Computed values

Formula, Symmetry, Case, Functional, Remark, Result, measured
SrCrVO5, "C2/c, monoclinic", -, r²SCAN+U, -, minimum vanadium–oxygen bond distance d_min 1.71 Å; minimum chromium–oxygen bond distance d_min 1.89 Å; minimum strontium–oxygen bond distance d_min 2.36 Å, -
amorphous In68Si19Ga13 oxide, -, -, r²SCAN+rVV10, a learned potential made the glass, mass per unit volume 5.907 g cm⁻³; Young modulus 103 GPa; ⟨CN_cation⟩ 5.19; average nearest-neighbor bond length 2.048 Å; formation energy E_f -2.06 eV per atom, -
Ba2CaLa, "P4mm, tetragonal", -, DFT (r2SCAN), -, "relative change in magnetic moment per unit volumetric strain, (dM/M)/(dV/V) 0.72; bulk modulus of elasticity 11.5 GPa", -
BaCoIrGe2, "I-4m2, tetragonal", -, DFT (r2SCAN), -, net magnetization 0.00 Bohr magnetons per atom, -
SrRhZn11, "C2/m, monoclinic", -, DFT (r2SCAN), -, maximum ρλ over the transport axes 21.1 ×10⁻¹⁶ Ω m², -
CdSbP, "C2, monoclinic", -, r²SCAN+rVV10, -, "P 3p electron count per atom (filled states) 3.8; phosphorus 3p band centre (filled states only, valence band top at zero) -3.38 eV", -
Fe2Pd8Au, "C2/m, monoclinic", "(100) slab, 13.2 Å film", DFT-PBEsol, -, DOS near E_F (about ±0.2 eV) 0.795 states/eV per atom; largest single-site spin moment (m_max) 3.408 μB, -
NiRuP6, "C2/m, monoclinic", -, DFT (r2SCAN), -, P–P nearest-neighbor distance 2.24 Å; minimum nickel–phosphorus bond distance d_min 2.28 Å; minimum ruthenium–phosphorus bond distance d_min 2.31 Å, -
V5RhGe2, "P-4m2, tetragonal", -, DFT (r2SCAN), -, imaginary dielectric function ε_2 (interband only) at 3 eV 17; imaginary dielectric function ε_2 (interband only) at 5 eV 8.9, -
Bi2Sb, "R-3m, rhombohedral", -, r²SCAN+rVV10, -, B_0 31 GPa, -
LaNiAl3, "I4mm, tetragonal", -, DFT (r2SCAN), -, orbital-resolved DOS at E_F for La 5d (eV⁻¹ per La atom) 0.83; orbital-resolved DOS at E_F for La 4f (eV⁻¹ per La atom) 0.077; orbital-resolved DOS at E_F for Ni 3d (eV⁻¹ per Ni atom) 0.47; orbital-resolved DOS at E_F for Al 3p (eV⁻¹ per Al atom) 0.33, -
ScTiAl, "P63/mmc, hexagonal", -, DFT (r2SCAN), -, imaginary dielectric function ε_2 (interband only) at 0.5 eV 33; imaginary dielectric function ε_2 (interband only) at 0.75 eV 29; imaginary dielectric function ε_2 (interband only) at 1 eV 34; imaginary dielectric function ε_2 (interband only) at 1.25 eV 40; imaginary dielectric function ε_2 (interband only) at 1.5 eV 29; imaginary dielectric function ε_2 (interband only) at 2 eV 21, -
Ba2SrO3, "Fddd, orthorhombic", -, DFT (r2SCAN), -, VB1–VB2 splitting 0.00 eV, -
GaSeBr7, "Pc, monoclinic", +1% uniaxial strain along [100], r²SCAN+D3(BJ), -, a-axis lattice constant 6.618 Å; unit-cell parameter b 6.485 Å; lattice parameter c 14.51 Å; crystal density 3.854 g cm⁻³; avg. NN distance r_NN 2.339 Å; shortest bond length from Br to its first coordination sphere 2.327 Å, "GaSeBr7 (Pc): c = 14.316 Å (single crystal, 208 K, single-crystal X-ray diffraction, on the paper's own axes)"
TiTaRu2, "Cmmm, orthorhombic", "neutral missing Ru atom (8-fold site), 24-atom cell", DFT-PBEsol, -, DOS near E_F (about ±0.4 eV) 0.710 states/eV per atom, -
Ba3AlO, "Pm-3m, cubic", -, DFT (r2SCAN), -, ΔH_f -1.22 eV per atom, -
Ho3AlC3, "Pmma, orthorhombic", -, DFT (r2SCAN), 4f moments left out, net magnetization 0.00 Bohr magnetons per atom, -
PbSeBr6, "R-3, rhombohedral", -, r²SCAN+rVV10, -, energy above hull (E_hull) 70 meV atom⁻¹; cohesive energy 2.26 eV per atom; crystal density 5.11 g cm⁻³; formation energy with SOC -0.388 eV per atom, -
HfMoP, P-62m, -, DFT (r2SCAN), -, ΔH_f -1.03 eV per atom, -
P3121 Te(10-10) on P42/mnm FeGa3(101), -, -, r²SCAN+rVV10, -, minimum atom–atom distance between film and substrate 2.35 Å, -
La2Mn2O7, "Fd-3m, cubic", -, r²SCAN+U and HSE06, -, optical dielectric constant 6.73; ionic dielectric constant 17.0; refractive index 2.59; birefringence Δn 0.000; below-bandgap Fresnel reflectance 0.197; electronic polarisability 21.3 Å³ per formula unit, -
Pb4SSe2Te, "R3m, rhombohedral", -, DFT-PBEsol, doubtful: the gap is so narrow that the bands may be inverted, harmonic mean of the directional hole effective masses 0.103 m_0, -
Sr2ZnPtO6, "I4/m, tetragonal", -, DFT (r2SCAN), -, ⟨q_Bader⟩(Sr) 1.64 e; ⟨q_Bader⟩(Zn) 1.45 e; ⟨q_Bader⟩(Pt) 1.92 e; ⟨q_Bader⟩(O) -1.11 e, -
SrNiIn4, "Cmcm, orthorhombic", -, DFT (r2SCAN), -, room-temperature resistivity 17.0 uOhm cm, -